Ta4GeSiN2 (P-6m2), using the V4GeSiN2 cell parameters; HISS+SOC; near-Fermi-level density of states (DOS, window half-width ≈ 0.2 eV) 0.419 states/eV per atom
PdWP2 (P6_3/mmc); r2SCAN+rVV10; near-Fermi-level density of states (DOS, window half-width ≈ 0.2 eV) 0.207 states/eV per atom
Ti3Co2(110) surface (P4/mmm), thickness t = 8.3 Å; PBEsol (remark: doubtful: two programs disagree under PBEsol); near-Fermi-level density of states (DOS, window half-width ≈ 0.2 eV) 0.971 states/eV per atom; maximum atom-resolved spin moment 0.000 μB
TiPdGe (P-62m); rSCAN; near-Fermi-level density of states (DOS, window half-width ≈ 0.2 eV) 0.484 states/eV per atom
NiSn2 (Fm-3m); rSCAN; near-Fermi-level density of states (DOS, window half-width ≈ 0.2 eV) 0.375 states/eV per atom; average electron speed at the Fermi level 8.715 10⁵ m/s
Sc5Ag4In (P4/mmm); r²SCAN; near-Fermi-level density of states (DOS, window half-width ≈ 0.2 eV) 0.719 states/eV per atom
WRu2Li (Fm-3m); PBEsol; near-Fermi-level density of states (DOS, window half-width ≈ 0.2 eV) 0.725 states/eV per atom; average electron speed at the Fermi level 4.104 10⁵ m/s; direction-averaged Drude plasma frequency 5.096 eV; orientation-averaged ρλ product 8.351 10⁻¹⁶ Ω m²
Ti2HfMo2 (R-3m); PBEsol; near-Fermi-level density of states (DOS, window half-width ≈ 0.2 eV) 1.225 states/eV per atom; VRH shear modulus G 59.82 GPa; isotropic Young's modulus in the Voigt–Reuss–Hill (VRH) scheme 159.5 GPa; elastic stiffness coefficient c11 242.0 GPa; elastic stiffness coefficient c12 139.1 GPa; elastic stiffness coefficient c13 102.6 GPa
YCuBC (P4/nmm); r2SCAN+SOC; near-Fermi-level density of states (DOS, window half-width ≈ 0.2 eV) 0.251 states/eV per atom
CuAg2Se (C2/m); PBEsol; near-Fermi-level density of states (DOS, window half-width ≈ 0.2 eV) 0.224 states/eV per atom
Hf2O(010) surface (Pnnm), thickness t = 8.5 Å; r2SCAN+D3(BJ); near-Fermi-level density of states (DOS, window half-width ≈ 0.2 eV) 0.916 states/eV per atom
Ag2AuSb4 (C2/m), using the Ag2AuIn4 cell parameters; HSE06; near-Fermi-level density of states (DOS, window half-width ≈ 0.2 eV) 0.370 states/eV per atom
BaCaCu4Si4 (Cmmm); rMS-RPBEl; near-Fermi-level density of states (DOS, window half-width ≈ 0.2 eV) 0.376 states/eV per atom
Mg8Al (I4/mmm); HSE06; near-Fermi-level density of states (DOS, window half-width ≈ 0.2 eV) 0.335 states/eV per atom
SrZn2GeSi (I4mm), (100) surface, 6.5 Å film; r²SCAN (remark: doubtful); near-Fermi-level density of states (DOS, window half-width ≈ 0.2 eV) 0.415 states/eV per atom
TiNb2Si2C5 (P3m1), using the ZrNb2Si2C5 cell parameters; MS-PBEl; near-Fermi-level density of states (DOS, window half-width ≈ 0.2 eV) 0.377 states/eV per atom
NbRuPdCu (Pmmm); PBEsol; near-Fermi-level density of states (DOS, window half-width ≈ 0.2 eV) 0.270 states/eV per atom; average electron speed at the Fermi level 4.480 10⁵ m/s
In8SnPb (C2/m), -0.8% equibiaxial strain in (010); r2SCAN+SOC; near-Fermi-level density of states (DOS, window half-width ≈ 0.2 eV) 0.420 states/eV per atom
NbCo3Zn2 (P4/mmm); PBEsol; near-Fermi-level density of states (DOS, window half-width ≈ 0.2 eV) 0.653 states/eV per atom; degree of spin polarisation around EF -0.25 %; maximum atom-resolved spin moment 0.174 μB
Heusler MnRh2Al(110) surface, thickness t = 4.2 Å; PBEsol; near-Fermi-level density of states (DOS, window half-width ≈ 0.2 eV) 0.960 states/eV per atom; maximum atom-resolved spin moment 3.695 μB
K3NaN4I2 (Cm); PBEsol; near-Fermi-level density of states (DOS, window half-width ≈ 0.2 eV) 0.615 states/eV per atom; VRH shear modulus G 6.53 GPa; isotropic Young's modulus in the Voigt–Reuss–Hill (VRH) scheme 16.84 GPa; ν_VRH 0.290; vL (polycrystal) 2.792 km s⁻¹; vt (polycrystal) 1.517 km s⁻¹
SrGa2 (I4_1/amd); HSE06; near-Fermi-level density of states (DOS, window half-width ≈ 0.2 eV) 0.478 states/eV per atom
HfTi4Mn (C2/m), -1.2% equibiaxial strain in (001); LDA; near-Fermi-level density of states (DOS, window half-width ≈ 0.2 eV) 0.885 states/eV per atom
Fe6CoPt2Ni (P4mm), under 7.5 GPa; TM; near-Fermi-level density of states (DOS, window half-width ≈ 0.2 eV) 0.705 states/eV per atom; degree of spin polarisation around EF -50.38 %; maximum atom-resolved spin moment 2.999 μB
Pt4Au (C2/m); HSE06 (remark: doubtful: this method may have relaxed the cell to another structure than the given one); near-Fermi-level density of states (DOS, window half-width ≈ 0.2 eV) 0.951 states/eV per atom
Ba2SrIrO6 (Fm-3m); vdW-DF-cx; near-Fermi-level density of states (DOS, window half-width ≈ 0.2 eV) 0.415 states/eV per atom; degree of spin polarisation around EF 43.95 %; maximum atom-resolved spin moment 1.304 μB
Zr4AlSiC2 (P-6m2), using the Zr4GaSiC2 cell parameters; PBEsol; near-Fermi-level density of states (DOS, window half-width ≈ 0.2 eV) 0.371 states/eV per atom
MnSi2 (P4/mmm); LDA; near-Fermi-level density of states (DOS, window half-width ≈ 0.2 eV) 0.613 states/eV per atom; average electron speed at the Fermi level 5.119 10⁵ m/s
BaHg2(110) surface (Imma), thickness t = 8.6 Å; PBEsol; near-Fermi-level density of states (DOS, window half-width ≈ 0.2 eV) 0.877 states/eV per atom
Hf3Zr2C4N (R3m), using the Hf3V2C4N cell parameters; PBEsol; near-Fermi-level density of states (DOS, window half-width ≈ 0.2 eV) 0.160 states/eV per atom
epsilon1-Cu3Ge (Pmmn), +2% equibiaxial strain in (010); LDA; near-Fermi-level density of states (DOS, window half-width ≈ 0.2 eV) 0.283 states/eV per atom
Fe3Pt (Pm-3n), spins 120° order; LDA; near-Fermi-level density of states (DOS, window half-width ≈ 0.2 eV) 1.328 states/eV per atom; maximum atom-resolved spin moment 2.375 μB; total energy with respect to the ferromagnetically initialised state 142.3 meV per Fe atom [measured: Fe3Pt (Pm-3m): ordered moment 2.7 μB (for Fe)]